According to PBEsol, harmonic, Pa<sub>2</sub>SrO<sub>6</sub> [P-3m1, No. 164] has a softest optical mode frequency at q = 0 in GGA-PBEsol (negative if unstable) of 89 cm⁻¹, a GGA-PBEsol frequency of the top Gamma-point phonon excluding the LO shift of 714 cm⁻¹, a PBEsol frequency of the softest cell-doubling mode (negative values denote imaginary modes) of 46 cm⁻¹, a most negative phonon frequency (PBEsol, 0 if no imaginary modes) of 0 cm⁻¹, a highest phonon frequency calculated with PBEsol of 715 cm⁻¹ and a PBEsol mean phonon frequency ⟨ω⟩ of 312 cm⁻¹.

According to VASP (PBEsol with hybrid band edges), Na-doped SnSe (10^18.1 cm⁻³) grown at 300 °C with an anion share of 1 (remark: an upper limit) has a log10 of the number of compensating elementary charges per cm³ of 12.

According to GGA-PBEsol, tungsten has an electron mean free path at 300 K of 17.08 nm.

At the r²SCAN level, RhRuLaAs<sub>2</sub> [I-4m2, No. 119] shows a compression modulus of 112 GPa.

At the VASP (HSE06 on PBE+U geometries) level, the calcium–sulfur defect pair in the Ga<sub>32</sub>In<sub>4</sub>N<sub>36</sub> lattice shows a defect energy level relative to the valence band maximum of 0.5239 eV, a hole capture barrier of 0.0174 eV, a log₁₀ of the hole capture coefficient C<sub>p</sub> of -7.03 cm³/s and a luminescence energy E<sub>lum</sub> of 1.90 eV.

At the WC level, nickel orthosilicate spinel shows a largest on-site spin moment of 1.567 μ_B. Experiment gives Ni2SiO4 (Pnma) an ordered moment of 2.08 μB (for Ni, the larger of two sites' moments, at 2 K, by neutron diffraction, on a powder).

According to GGA-PBE, ZrVRe [Imma] (remark: doubtful: it includes the strain energy of another functional's geometry) has a ΔH<sub>f</sub> of -0.36 eV per atom.

At the r2SCAN+U level, Mn<sub>2</sub>NiNaO<sub>6</sub> [C2/m, No. 12] shows a largest atomic magnetic moment of 2.64 μ_B and a magnetization of 0.49 T.

At the PBE+D3(BJ) level, a two-dimensional (2D) nanosheet of LaCeTe<sub>6</sub> [Amm2, No. 38] (1 layer) (remark: doubtful) shows a cleavage energy of 0.53 J/m².

According to r²SCAN, RbLiN<sub>2</sub>O<sub>6</sub> [C2, No. 5] has a theoretical density of 2.47 g/cm³ and a decomposition energy (negative if stable) of 20 meV per atom.

According to r²SCAN, the (201) face of RhYbGe [Pnma, No. 62] has a surface energy of 1.36 J/m².

According to PET-OMAD-S (machine-learned potential), a sheet of CdP2SnS6 [R-3] (3 layers) (remark: doubtful: it includes the strain energy of another functional's geometry) has a cleavage energy of 0.03 J/m².

According to PET-OMat-S (machine-learned potential), D03 AlCu<sub>3</sub> (+1.6% biaxial strain in the (001) plane) has an energy relative to the unstrained structure of 0.911 meV per atom and an avg. in-plane stress (+ = tension) of 0.850 GPa.

At the r²SCAN level, ordered Cd<sub>0.5</sub>Hg<sub>0.5</sub>Te [P3m1, No. 156] shows a calculated ε(lowest unoccupied) − ε(highest occupied) of 0.175 eV.

According to r²SCAN, 2H-Si<sub>0.5</sub>Ge<sub>0.5</sub> has a cell parameter a of 3.903 Å, a cell parameter along the c axis of 6.453 Å, a theoretical density of 3.929 g/cm³ and an average nearest-neighbor distance of 2.396 Å.

According to r²SCAN, ordered TbSe<sub>0.5</sub>S<sub>1.5</sub> [Cc, No. 9] has a theoretical density of 6.44 g/cm³.